When Ti5S4Se6 (space group C2/m) (C2/m order with 23% unlike pairs) is calculated with rev-vdW-DF2, the atomic volume is 20.4 Å3/atom.

We ran DFT-PBEsol on monoclinic W2Mo3Ni (space group Cm, monoclinic) and found that its atomic volume is 14.9 Å3/atom.

When tetragonal La3GeN (space group P4/mbm, tetragonal) is calculated with r2SCAN+rVV10, the atomic volume is 25.1 Å3/atom.

When rhombohedral CaTiSb(PO4)3 (space group R3c, rhombohedral) is calculated with DFT-r2SCAN, the atomic volume is 13.6 Å3/atom.

Experiment gives CH2ClI (Pna21) a volume of 20.71 Å³/atom (180 K, diffraction). When orthorhombic CH2ClI (space group Pna2_1, orthorhombic) is calculated with HSE06+D3(BJ), the atomic volume is 19.5 Å3/atom.

We ran DFT-PBEsol on trigonal In4Sn4BiSb3 (space group P3m1, trigonal) and found that its atomic volume is 28.8 Å3/atom.

When CaTeF6 (space group R3m) is calculated with r2SCAN0, the atomic volume is 18.0 Å3/atom.

We ran DFT-r2SCAN on SrIn3 (space group Cmcm) and found that its atomic volume is 28.9 Å3/atom.